Experimentally, KTaO3 (Pm-3m) has a band gap of 3.6 eV (n-type). We ran HSE06@PBE on KTaO3 (Pm-3m) (-3.6% biaxial strain in the (001) plane) and found that its calculated band gap is 3.97 eV. As measured, TeO2 (Pbca) has an optical gap of 3.7 eV (optical absorption). We ran hybrid DFT (HSE06) on tellurite (TeO<sub>2</sub>) and found that its calculated lowest direct bandgap is 3.33 eV and its calculated band gap with SOC is 3.25 eV. When AlCdCsSe<sub>3</sub> (P222<sub>1</sub>, No. 17) is calculated with hybrid DFT (HSE06), the calculated lowest direct bandgap is 2.57 eV. We ran r2SCAN+rVV10 on AgGe<sub>3</sub>SbTe<sub>5</sub> (R3m, No. 160) and found that its volume is 27.2 Å³ per atom. When SrC4O4 (C2/c) is calculated with DFT (r2SCAN), the static ε<sub>r</sub> is 6.6. We ran r2SCAN+rVV10, averaged at 300 K on LiScPtSn (F-43m) and found that its ⟨m<sub>h</sub>*⟩ is 0.35 m₀. When Si<sub>5</sub>Ge<sub>7</sub>P<sub>16</sub> (P1, No. 1) is calculated with revPBE, the CBM effective mass is 0.37 m₀. When Ga<sub>2</sub>MgLi (I4/mmm, No. 139) is calculated with DFT (r2SCAN), the calculated band gap is 0.00 eV. When Cu<sub>3</sub>O<sub>4</sub> (Pm-3n, No. 223) is calculated with r2SCAN+rVV10, the V<sub>zz</sub>(Cu) is -4.30 10²¹ V/m², the EFG asymmetry parameter η at Cu is 0.00, the ⁶³Cu NQR frequency is 11.44 MHz and the magnitude of the electric quadrupole coupling constant of the ⁶³Cu nucleus is 22.87 MHz. We ran DFT (r2SCAN) on Li<sub>5</sub>OBr<sub>3</sub> (P4/mmm, No. 123) and found that its formation energy from the elements is -1.74 eV per atom. As measured, Mn2O3 (phase not stated) has a density of 4940 kg/m³ and a cohesive energy of 4.71 eV per atom (heats of formation). We ran DFT (PBE) on Mn<sub>2</sub>O<sub>3</sub> (R-3, No. 148) and found that its density is 5.20 g/cm3, its decomposition energy ΔE<sub>d</sub> (compound minus competing phases) is 25 meV per atom and its energy of cohesion is 5.06 eV per atom. When TaScCs<sub>2</sub>Te<sub>6</sub> (Fm-3m, No. 225) is calculated with DFT (r2SCAN), the density is 5.82 g/cm3, the energy of cohesion is 3.49 eV per atom and the DOS at the Fermi level is 0.50 per eV per atom. When Al<sub>3</sub>P<sub>2</sub>N (Cmc2<sub>1</sub>, No. 36) is calculated with PET-OMAD-S (machine-learned potential), the bulk modulus B<sub>0</sub> is 110 GPa. When SrKF<sub>3</sub> (R3c, No. 161) is calculated with r2SCAN, for one domain at 0 K, the magnitude of d<sub>33</sub> along [001] is 6.0 pC/N. When HfSiC<sub>2</sub> (P3m1, No. 156) (at 4 gigapascals) is calculated with DFT (PBEsol) (remark: without LO-TO splitting), the highest phonon wavenumber at q = 0 (without LO–TO splitting) is 801 cm^-1. As measured, unstrained CaF2 (Fm-3m) has a thermal conductivity of 9.7 W/(m K), a thermal conductivity of 9.71 W/(m K) (298 K) and a thermal conductivity of 10 W/(m K) (295 K). When cubic CaF<sub>2</sub> ((001) plane strained biaxially by -3%) is calculated with DFT (PBEsol), the lowest optical-branch frequency at the BZ center (negative for an imaginary mode) is 279.4 cm^-1, the average lattice thermal conductivity at 300 K is 13.20 W/(m·K), the lattice thermal conductivity perpendicular to the c axis at 300 K is 13.30 W/(m·K), the lattice contribution to the c-axis thermal conductivity at 300 K is 12.97 W/(m·K) and the isotropic average of the lattice thermal conductivity tensor at 300 K in the absence of isotopic disorder is 13.29 W/(m·K).